r²SCAN+rVV10 predicts that Sr2TeBr2 (R-3m) has a calculated Eg of 3.19 eV.

r²SCAN+rVV10 gives the Ba3OS2 (10-13) surface (P-3m1, trigonal) (top layer a half-occupied layer of O, then Ba) a change in distance of the outermost O atoms from the slab midplane on relaxation of -0.51 angstrom.

Measurements on ScNiSn (Pnma) find a volume of 18.03 Å³/atom (diffraction). r²SCAN predicts that ScNiSn (Pnma, orthorhombic) has a volume per atom of 18.0 Å^3/atom.

r²SCAN gives CaAgScSe3 (P21/m) a m*_DOS (electrons) of 0.67 m₀, an effective density of states at the conduction band edge at 300 K of 1.4e+19 cm⁻³, an energy of the next conduction band above the lowest one of 0.27 eV, an effective mass of holes of 0.51 m₀, an effective hole mass for density of states calculations of 0.76 m₀ and a 300 K effective density of valence-band states NV of 1.7e+19 cm⁻³.

r²SCAN predicts that AgZn5C3 (P1, triclinic) has a volume per atom of 13.5 Å^3/atom.

r²SCAN predicts that Ti2Cr3Co (R-3m) has a calculated Eg of 0.00 eV.

r²SCAN predicts that WCoNi6 (Fmmm, orthorhombic) has a Co spin moment magnitude (with SOC) of 1.80 Bohr magnetons.

HSE06+BSE gives ScAsO4 (I41/a) an Eb^exc of the direct-exciton ground state of 0.588 eV, an energy of the first bright exciton of 5.384 eV and a refractive index at λ = 589 nm from the Bethe–Salpeter equation of 2.118.

r²SCAN+SOC predicts that electrons in CaP (P-62m) (remark: The undoped crystal's own electrons and holes change the coefficient by 10 μV/K or more up to 10¹⁸ per cm³ at 600 K and up to 10¹⁹ at 900 K, and the second set's often at heavier doping and lower temperature too. Those values hang on the gap, and on giving electrons and holes the same relaxation time. r2SCAN usually makes a gap too narrow. HSE06 gives these bands a gap of 0.97 eV) has a Seebeck coefficient α for a doping density of 1e+18/cm³ at 600 K of -574 uV/K, a Seebeck coefficient α for a doping density of 1e+19/cm³ at 600 K of -411 uV/K, a Seebeck coefficient α for a doping density of 1e+20/cm³ at 600 K of -229 uV/K and a Seebeck coefficient α for a doping density of 1e+21/cm³ at 600 K of -107 uV/K.

r²SCAN gives SrPdSnSi2 (I4mm, tetragonal) a dNN(Pd–Si) of 2.45 angstrom, a dNN(Pd–Sn) of 2.69 angstrom and a dNN(Sr–Sn) of 3.37 angstrom.

r²SCAN gives MnNiGe (F-43m, cubic) a shear modulus of 49 GPa and an E-modulus of 130 GPa.

r²SCANh predicts that MgBe10C4N2 (R-3m, rhombohedral) has a calculated Eg (direct) of 4.65 eV, a theoretical density of 2.68 g/cc and a signed distance to the hull of all other phases (positive above) of 10 meV per atom.